Simulation summary

Measurements on unstrained ZnO (P63mc) find an electron mass of 0.3 m_e. Calculations on zinc-blende ZnO (uniaxial [110] strain of -1.2%) with LDA yield an average electron effective mass of 0.12 m0. Calculations on Li5 Tl2 (No. 166) with linear response in r²SCAN yield an e-ph coupling parameter λ from the r²SCAN meta-GGA of 0.59. Calculations on cobalt(II) tantalate (No. 136) with r²SCAN+U yield a bulk elastic modulus of 207 GPa. Calculations on Ag1 Cu5 Sn2 (No. 6) (-2% (010) biaxial strain) with PBEsol yield an E_strained − E_unstrained of 5.275 meV per atom and a mean biaxial stress (tension positive) of -3.124 GPa. With r²SCAN, we obtain for Rb2CuScBr6 (Fm-3m) a V/N of 30.0 Å³/atom. Experimentally, unstrained AlN (wurtzite, P63mc) has a band gap of 6.2 eV (298 K). Calculations on wurtzite aluminium nitride (No. 186) (uniaxial [11-20] strain of +2%) with GW (G0W0@PBE) yield a theoretical lowest direct bandgap of 5.330 eV. Calculations on C2 Li2 Mg1 O6 (No. 146) (spin-restricted) with HSE06 yield a theoretical direct band gap of 6.74 eV and a theoretical density of 2.51 g/cm^3. Calculations on Cu2 Pd2 Sn1 Zn3 (No. 166) with r²SCAN+rVV10, from the optical spectrum yield an intraband plasma frequency of 8.30 eV. With PBEsol, we obtain for Be1 S2 Zn1 (No. 156) an elastic-constant Debye temperature T_D of 465.7 K. Calculations on Al1 Fe3 O6 (No. 146) with r²SCAN yield a theoretical density of 5.01 g/cm^3, a signed distance to the hull of all other phases (positive above) of 37 meV per atom and an E_coh per atom of 5.52 eV per atom. With WC, we obtain for In1 K1 S2 (No. 166) (remark: doubtful: it includes the strain energy of another functional's geometry) an E_form of -0.95 eV per atom. Calculations on B6 Sc1 Zr2 (No. 166) with PBEsol yield a theoretical density of 5.389 g/cm^3, an average nearest-neighbor distance of 2.046 Å, a unit-cell parameter a of 5.451 Å, a lattice parameter c of 10.50 Å, a mean interatomic distance between zirconium and its 12 nearest neighbouring atoms of 2.523 Å and a mean interatomic distance between scandium and its 12 nearest neighbouring atoms of 2.521 Å. Calculations on H6 Mg2 Ni1 Os1 (No. 225) with a learned potential, which relaxed it where DFT didn't yield a MLIP-relaxed volume of 7.87 Å³/atom, a formation energy (MLIP relaxation, no DFT) of -0.142 eV per atom and a MLIP E_hull (MLIP-relaxed structure) of 180 meV per atom. With HSE06, we obtain for Ba4 Hf3 O12 Po1 (No. 148) an E_form of -3.02 eV per atom. Calculations on O3 Sb2 Sr3 Te3 (No. 160) with r²SCAN+rVV10 yield a theoretical density of 5.38 g/cm^3 and an E_coh per atom of 4.32 eV per atom. Calculations on tetragonal lanthanum carbide with PET-OMat-S (machine-learned potential) yield a lowest q = 0 optical phonon frequency ν_opt (minus sign if imaginary) of 262.1 1/cm.